Simulation summary

Nb3TeCl7 (P-3m1), electrons
functional: HSE06 + spin-orbit coupling
remark: The electrons are so heavy that they may hop rather than move in bands, which the calculation assumes
Seebeck coefficient at 300 K (doping 1e+18 per cm³): -748 μV/K
Seebeck coefficient at 300 K (doping 1e+19 per cm³): -550 μV/K
Seebeck coefficient at 300 K (doping 1e+20 per cm³): -352 μV/K
Seebeck coefficient at 300 K (doping 1e+21 per cm³): -156 μV/K

La3YO6 (Ia-3, #206), Zr at the Y position, optimal growth conditions for forming the defect
functional: r2SCAN with HSE06 band edges
remark: further charges may be stable
formation energy with Fermi level at valence band top (charge +1): -3.58 eV

FrNaS (P4/nmm, #129)
functional: r2SCAN+rVV10
distance to the next valence band: 0.00 eV

PdRuO4 (P21/c, #14)
functional: r2SCAN
bulk modulus: 222 GPa

Zr3NbZn2 (P4/mmm, #123)
functional: r2SCAN
plasma frequency: 4.30 eV
rms Fermi velocity: 3.93 ×10⁵ m/s
resistivity times mean free path: 11.0 ×10⁻¹⁶ Ω m²
lowest plasma frequency: 2.71 eV
highest plasma frequency: 4.91 eV
resistivity times mean free path along best axis: 8.57 ×10⁻¹⁶ Ω m²

ErAgGe (P-62m)
functional: HSE06
undoped conductivity over relaxation time (a, 300 K): 16 ×10¹⁸ per Ω m s
undoped conductivity over relaxation time (a, 600 K): 18 ×10¹⁸ per Ω m s
undoped conductivity over relaxation time (a, 900 K): 22 ×10¹⁸ per Ω m s
undoped conductivity over relaxation time (c, 300 K): 78 ×10¹⁸ per Ω m s
undoped conductivity over relaxation time (c, 600 K): 82 ×10¹⁸ per Ω m s
undoped conductivity over relaxation time (c, 900 K): 89 ×10¹⁸ per Ω m s

gamma-silver tungsten oxide (Fd-3m, #227)
functional: HSE06
formation energy: -1.26 eV per atom
experiment: Ag2WO4 (phase not stated): formation enthalpy -221.2 kcal/mol, or -1.37 eV/atom (298 K)

Ho(SO4)(OH) (P21/c, #14)
functional: r2SCAN
volume: 10.9 Å³ per atom
experiment: volume 10.91 Å³/atom (100 K, diffraction)

Ba3SrTa2O9 (P-3m1)
functional: r2SCAN shifted to the HSE06 gap
onset of direct absorption at 1 per μm: 5.27 eV
calculated onset above band gap: 0.30 eV
onset of direct absorption at 10 per μm: 5.52 eV
direct absorption at 589 nm: 0.00 per μm
efficiency of an ideal solar cell 0.5 μm thick by direct absorption: 0.0 %

tetragonal Ba2TiSi2O8(100)/orthorhombic SrCaSi(100) interface
functional: r2SCAN+rVV10
work of separation: 0.87 J/m²
shortest distance across: 2.23 Å
interface dipole: 0.16 eV

Mg3AgIn12 (P4/mmm, #123)
functional: r2SCAN
states at the Fermi level: 0.40 per eV per atom

MgNb2O6 (C2/m)
functional: r2SCAN
formation energy: -2.92 eV per atom
experiment: MgNb2O6 (Pbcn): formation enthalpy -2576 kJ/mol (powder, DSC heat of reaction of MgO with Nb2O5)

TiTaVIr (F-43m, #216)
functional: r2SCAN
bulk modulus: 215 GPa

herzenbergite (tin(II) sulfide), (001) in-plane biaxial strain of +0.8%
functional: PBEsol
remark: doubtful: it relaxed to a cell whose proportions differ from the given one's by over 8%
electron effective mass: 0.20 electron masses
experiment: unstrained SnS (orthorhombic, Pnma): electron mass 0.45 m_e (density-of-states)

MgMnGaO4 (P4122, #91)
functional: HSE06
calculated least direct gap: 3.04 eV

MgZnCoF6 (P-31c, #163), temperature: 300 K
functional: r2SCAN+U
lattice thermal conductivity: 6.8 W/(m K)
isotopically pure lattice thermal conductivity: 6.8 W/(m K)
lattice thermal conductivity in 100 nm grains: 5.0 W/(m K)
lattice thermal diffusivity: 2.1 mm²/s
isochoric heat capacity: 3.15 MJ/(m³ K)
heat capacity weighted anharmonic linewidth percent of frequency: 2.2

RbHg2InTe4 (I222)
functional: r2SCAN+rVV10 shifted to the HSE06 gap
calculated onset above band gap: 0.22 eV
onset of direct absorption at 10 per μm: 2.57 eV
direct absorption at 589 nm: 0.69 per μm
efficiency of an ideal solar cell 0.5 μm thick by direct absorption: 17.3 %

Ca5V3O12(O2) (P63/m, #176), neutral missing vanadium atom, V-rich chemical potentials
functional: r2SCAN
remark: Another defect let the crystal relax to a form that is 4 meV per atom lower, so the crystal may be unstable, though in a metal so small a gain may come from the sampling of k-points
unrelaxed formation energy: 16.95 eV
change of net moment: -1 μB

LuAl26B54 (P6/mmm, #191)
functional: r2SCAN
density: 3.50 g/cm³
energy above competing phases: 35 meV/atom
cohesive energy: 5.40 eV/atom
states at Fermi level: 0.12 per eV per atom

Ce2Co15Ga2 (R-3m, #166)
functional: r2SCAN
field gradient Vzz (Ga): 1.62 ×10²¹ V/m²
field gradient's asymmetry (Ga): 0.00
quadrupole coupling size (Ga): 6.71 MHz
highest NQR line (Ga): 3.36 MHz

Ti4Co8Ga3Ge (R-3m)
functional: r2SCAN
shear modulus: 98.2 GPa
Young's modulus: 250 GPa
Poisson ratio: 0.27
density: 8.00 g/cm³
hydrostatic bulk modulus: 182 GPa
universal anisotropy index: 0.75

Rh6Sn5B2 (P-62m)
functional: r2SCAN
elastic constant (C11): 265 GPa
elastic constant (C12): 113 GPa
elastic constant (C13): 94.9 GPa
elastic constant (C33): 352 GPa
elastic constant (C44): 58.7 GPa

La5P4Te (Immm)
functional: r2SCAN+rVV10
formation energy: -1.85 eV per atom

Sc5Si2Bi (I4/mcm, #140)
functional: r2SCAN
plasma frequency: 1.89 eV
rms Fermi velocity: 2.06 ×10⁵ m/s
resistivity times mean free path: 31.5 ×10⁻¹⁶ Ω m²
lowest plasma frequency: 1.72 eV
highest plasma frequency: 1.96 eV
resistivity times mean free path along best axis: 30.0 ×10⁻¹⁶ Ω m²